DFT results

crystal	space group	case	method	remark	result	measured
rhombohedral Al2S3	R-3c	-	r²SCAN	-	bulk modulus B0 106 GPa	-
orthorhombic Zn2Au2PdLa	Cmmm	-	r²SCAN	-	DOS at the Fermi level 0.51 per eV per atom	-
monoclinic YAgTl2Cl6	P21/c	-	r2SCAN+rVV10	-	avg. Bader charge (Tl) 0.77 e; avg. Bader charge (Ag) 0.65 e; avg. Bader charge (Y) 2.16 e; avg. Bader charge (Cl) -0.73 e	-
Cs2GeBr3Cl2I	Cm	-	AM05	doubtful: it includes the strain energy of another functional's geometry	formation enthalpy -1.4 eV/atom	-
olivine-type SmNaGeO4	-	-	r²SCAN	-	ρ_calc 5.06 g/cm3; energy relative to the most stable decomposition products -24 meV atom⁻¹	SmNaGeO4 (Pna21): density 5.13 g/cm³ (single crystal, X-ray density, X-ray diffraction)
tetragonal NiSr2TeO6	I4/m	-	r2SCAN+U	-	magnetization M 0.0 Bohr magnetons per atom	-
orthorhombic Ga4AgPdY2	Amm2	-	r²SCAN	-	DOS at the Fermi level 0.26 per eV per atom	-
BeAl2S4	I-42m	(103) surface	r²SCAN	-	surface energy per unit area 0.6 J m⁻²	-
hexagonal CuMg3Ca2	P63/mmc	-	r²SCAN	-	atomic volume 25 Å³/atom	-
Cu(111) on B-ended HfB2(0001) (aluminium diboride structure)	-	-	r2SCAN+rVV10	-	interfacial cleavage energy 4.09 J m⁻²; work of adhesion (lesser of the work of separation and twice the metal surface energy) 3.71 J m⁻²; contact angle θ 0 degrees; film–substrate separation 1.80 Å	-
rhombohedral ScBiSe3	R3m	-	r2SCAN+rVV10	-	E(VB) − E(VB−1) 0.60 eV	-
cubic AlGd3C	Pm-3m	-	PBEsol	-	wavenumber of the lowest-lying optical phonon at the Brillouin zone centre (negative if imaginary) 56.26 1/cm	-
coesite (SiO2)	C2/c	+0.5% biaxial strain in the (010) plane	non-SCC DFTB (tight binding)	-	atomic volume 11 Å³/atom	unstrained SiO2 (C2/c): volume 11.39 Å³/atom (diffraction)
Rb3CrNp3Se8	R-3m	-	r2SCAN+rVV10	-	mean Bader atomic volume of rubidium 28.7 Å³; mean Bader atomic volume of chromium 12.0 Å³; mean Bader atomic volume of neptunium 21.4 Å³; mean Bader atomic volume of selenium 36.5 Å³	-
monoclinic Pb2Rb2Se3	C2/c	-	r²SCAN	-	bulk modulus B0 21 GPa	-
orthorhombic Sc2MnTeO8	Cmmm	-	r2SCAN+U	-	highest phonon frequency ω_max 836 1/cm; ωLO,max at Γ 826 1/cm; average phonon frequency 401 1/cm; Debye temperature ΘD based on the mean phonon frequency ⟨ω⟩ 769 K; widest gap in the phonon density of states 0 1/cm; phonon zero-point energy EZP 74.5 meV atom⁻¹	-